DFT results

As measured, GaN (P63mc) has a volume of 11.52 Å³/atom (diffraction). We ran HSE06+D3 on zinc-blende GaN (F-43m) and found that its mean atomic volume is 11.1 A^3/atom. When BaCo2Si (P63/mmc, No. 194) (-3.6% biaxial strain in the (0001) plane) is calculated with PBEsol, the mean atomic volume is 18.3 A^3/atom. We ran PET-OMat-S (machine-learned potential) on Ta4Cr3 (P6/mmm, No. 191) and found that its mean atomic volume is 15.5 A^3/atom. We ran r2SCAN on Ag2InGaTe2Se2 (P1, No. 1) and found that its mean atomic volume is 29.3 A^3/atom. When SrY2Ge2 (P4/mbm) is calculated with r2SCAN, the mean atomic volume is 26.4 A^3/atom. When Si9C7 (R3m, No. 160) (at 0.5 GPa) is calculated with rev-vdW-DF2, the mean atomic volume is 11.6 A^3/atom. We ran r2SCAN on CeCo9Ge4 (I4/mcm) and found that its mean atomic volume is 13.2 A^3/atom. We ran HSE06 on Be2GeS4 (I-4, No. 82) and found that its mean atomic volume is 17.4 A^3/atom. When C9H11NO3S (P-1, No. 2) is calculated with r2SCAN+rVV10, the mean atomic volume is 8.8 A^3/atom. We ran r2SCAN on Sc11Ag4Al9 (Cmmm, No. 65) and found that its mean atomic volume is 19.4 A^3/atom. We ran r2SCAN on NdOsGeSi2 (I4mm, No. 107) and found that its mean atomic volume is 18.5 A^3/atom. We ran r2SCAN on NaBaTiBiO6 (F-43m) (+0.5% biaxial strain in the (001) plane) and found that its mean atomic volume is 13.4 A^3/atom. We ran r2SCAN on Ca2Ag3F7 (Cmc21, No. 36) and found that its mean atomic volume is 15.2 A^3/atom. When MgSnSeO6 (P312) is calculated with LDA, the mean atomic volume is 10.7 A^3/atom. In experiments on unstrained IrSi (Pnma), the volume is 13.99 Å³/atom (diffraction). We ran HSE06 on IrSi (P21/c, No. 14) (+2.4% biaxial strain in the (001) plane) and found that its mean atomic volume is 13.9 A^3/atom. When Mg7NiO8 (P4/mmm, No. 123) is calculated with HSE06, the mean atomic volume is 9.2 A^3/atom.